DFT results

formula & symmetry & system & theory & result & measured \\
\hline
LiOH·2H₂O & Cm & - & r2SCAN+rVV10 & calculated density 1.55 g/cc; formation energy with respect to competing phases 43 meV per atom; cohesive energy of the solid 3.67 eV/atom & - \\
LiMgCd₂ & Fm3̄m & - & DFT (r2SCAN) & width of the hyperbolic energy window 0.00 eV; C* 1; CIELAB lightness 95; a* (+ red, − green) -1; colour coordinate b* 0.00; minimum plasma energy over polarizations 8.04 eV & - \\
LiPt₂Zn & I4/mmm & - & DFT (r2SCAN) & line resistivity at 8 nm linewidth and 300 K (square cross-section, r2SCAN) 14.0 μΩ·cm & - \\
Cs2AgYF6 & Fm-3m & - & hybrid DFT (HSE06) & E_f -3.10 eV/atom & - \\
Yb₂NiAg₂Zn₄ & Cm & - & DFT (r2SCAN) & calculated density 9.48 g/cc; formation energy with respect to competing phases 26 meV per atom; cohesive energy of the solid 2.56 eV/atom; DOS at the Fermi level 0.77 per eV per atom & - \\
Na₂IrO₄ & C2/c & - & r2SCAN+rVV10 & calculated density 5.60 g/cc; formation energy with respect to competing phases 9 meV per atom; cohesive energy of the solid 4.33 eV/atom & - \\
Ta4Ru2C3N3 & P-62m & +3% biaxial strain in the (10-10) plane & PET-OMAD-S (machine-learned potential) & energy relative to the unstrained structure 33.24 meV per atom; avg. in-plane stress (+ = tension) 16.21 GPa & - \\
Th₃Ir₄Si₄ & Immm & - & DFT (r2SCAN) & magnetic moment 0.00 μB per atom & - \\
Mn₃Fe₆Ga₃Ge₂ & Amm2 & - & DFT (r2SCAN) & E_f -0.11 eV/atom & - \\
Zn₂TiO₄ & Imma & - & a calculation of effective masses (r2SCAN on HSE06's structure, without spin-orbit coupling) & lowest hole effective mass in any crystal direction 0.95 m_e; highest hole effective mass in any crystal direction 4.60 m_e; vertical energy spacing from the valence band edge to the next band below 0.17 eV; minimum interband spacing to the next-higher band over near-edge electron states 0.71 eV; minimum splitting between the top two valence bands near the VBM 0.11 eV & - \\
In₃AlAsP₃ & Pmm2 & - & hybrid DFT (HSE06) & magnetic moment 0.00 μB per atom & - \\
BeScF₅ & I4̄ & temperature: 300 & Boltzmann equation in PET-MAD (on a structure that the potential relaxed and DFT didn't) & mean phonon thermal conductivity κph at 300 K from the Peierls-Boltzmann equation with a learned interatomic potential 5.30 W/m·K; κph at 300 K along the most thermally conductive direction, from the BTE using a machine learning potential (MLP) 5.50 W/m·K; Boltzmann-transport lattice thermal conductivity κl along the poorest-conducting direction at 300 K from a machine-learned force field 5.00 W/m·K; κL anisotropy (max/min) at 300 K from the phonon BTE with an ML potential 1.10; average lattice thermal conductivity without isotope scattering at 300 K from the Boltzmann transport equation with a machine-learned interatomic potential 5.30 W/m·K; mean relative phonon linewidth at 300 K (BTE, machine-learning potential) 2.4 % & - \\
K₃BSe₃ & R3m & - & hybrid DFT (HSE06) & theoretical smallest valence-to-conduction band separation at the same k-point 3.39 eV; calculated density 2.43 g/cc; formation energy with respect to competing phases 77 meV per atom & - \\
YGa₂ & P6/mmm & -1.5% equibiaxial strain in (112̄0) & DFT-PBEsol & lowest Γ-point phonon frequency excluding acoustic modes (imaginary reported as negative) 39.69 1/cm & - \\
LiMnAs & P4/nmm & - & DFT (r2SCAN) & calculated density 4.35 g/cc; cohesive energy of the solid 3.27 eV/atom & density = 4.02 g/cm³ (LiMnP type, measured density) \\
Ca2ReH6 & Fm-3m & - & DFT (r2SCAN) & magnetic moment 0.00 μB per atom & - \\
Li₂AuF₅ & P2₁/c & - & DFT (r2SCAN) & magnetic moment 0.00 μB per atom & - \\
zinc-blende InSb & F-43m & - & mBJ & theoretical difference between the lowest direct gap and the fundamental band gap in mBJ 0.00 eV & - \\
β-cristobalite SiO₂ & I4̄2d & +2.25% equibiaxial strain in (001) & GW (G₀W₀@PBE) & theoretical lowest direct bandgap 8.891 eV & unstrained SiO2 (P42/mnm): optical gap = 8.75 eV (single crystal, 290 K, optical absorption threshold) \\
SbAs₃ & R3 & - & r2SCAN+rVV10 & magnetic moment 0.00 μB per atom & - \\
CuGa₂Si₂As₅ & P1 & - & hybrid DFT (HSE06) & E_f -0.25 eV/atom & - \\
LiSiSb & F4̄3m & - & DFT (r2SCAN) & calculated density 4.46 g/cc; formation energy with respect to competing phases 449 meV per atom; cohesive energy of the solid 2.81 eV/atom; DOS at the Fermi level 0.20 per eV per atom & - \\
Na₂NiRuAs₂ & Ibam & - & r2SCAN, from the Fermi surface & average unscreened plasma frequency 2.79 eV & - \\
HgBr₂ & P3̄m1 & - & r2SCAN+rVV10 & E_f -0.52 eV/atom & HgBr2 (Cmc21): formation enthalpy = -170.7 kJ/mol (298 K) \\
In2O3 & R-3c & at 15 GPa & HSE06@PBE & theoretical lowest direct bandgap 3.200 eV & In2O3 (Ia-3) at ambient pressure: band gap = 2.6 eV \\
Pb₃Po₂Se & P3̄m1 & - & r2SCAN+rVV10 & E_f -0.43 eV/atom & - \\
CsCdBi & P6₃/mmc & - & hybrid DFT (HSE06) & theoretical band gap 0.00 eV & - \\
SnF₄ & R3m & - & hybrid DFT (HSE06) & theoretical band gap 4.68 eV & - \\
HgSi₂S₅ & I4̄ & - & DFT-PBE & average volume per atom 45.4 Å³/atom & - \\
Li₃Fe₁₃Co₄ & I4/mcm & - & DFT (r2SCAN) & largest atom-resolved magnetic moment 2.96 μB; magnetization 1.87 T; magnitude of the spin polarization at the Fermi level 51 %; E(lowest non-FM order) − E(FM) 72 meV per magnetic atom & - \\
Li₂MnN₂ & I4̄ & - & r2SCAN+rVV10 & E_f -0.54 eV/atom & - \\
B11 ZrAg & - & - & DFT-PBEsol & ρ(300 K) 14.7 μΩ·cm & - \\